Computed values

| Crystal | Symmetry | Case | Functional | Result | observed |
|---|---|---|---|---|---|
| Nd4O4Se3 | Amm2 | - | DFT-r2SCAN | cell volume per atom 20 Å^3/atom | volume 19.66 Å³/atom (293 K, diffraction) |
| hafnium tin selenide (HfSn2Se6) | C2/m | 2D slab, 1 layer thick | PBE+D3(BJ) | cleavage energy 0.4 J/m² | - |
| Pb3Sb | Cmcm | - | DFT-r2SCAN | magnetic moment 0.0 μB/atom | - |
| cesium gold oxide (CsAuO) | I4/mmm | - | DFT-r2SCAN | theoretical density 7.09 g/cm3; ΔE vs. competing phases -81 meV/atom; E_coh 3.26 eV per atom | CsAuO (tetragonal, KAgO type, I-4): density 7.26 g/cm³ (directly measured density) |
| BeOHF | R3 | - | r²SCAN+rVV10 | magnetic moment 0.0 μB/atom | - |
| strontium indium tantalum oxide (Sr2InTaO6) | I4/m | - | DFT-r2SCAN | min ω_opt(Γ) -72 cm⁻¹; ω_max(Γ) without LO-TO splitting 830 cm⁻¹ | - |
| Ba2SrPb2O7 | Pca21 | - | DFT-r2SCAN | cell volume per atom 16 Å^3/atom | - |
| mercury zinc sulfide (HgZn2S3) | P3m1 | - | DFT-PBEsol | lowest ω_opt(Γ) (< 0 if imaginary) 31.48 cm⁻¹ | - |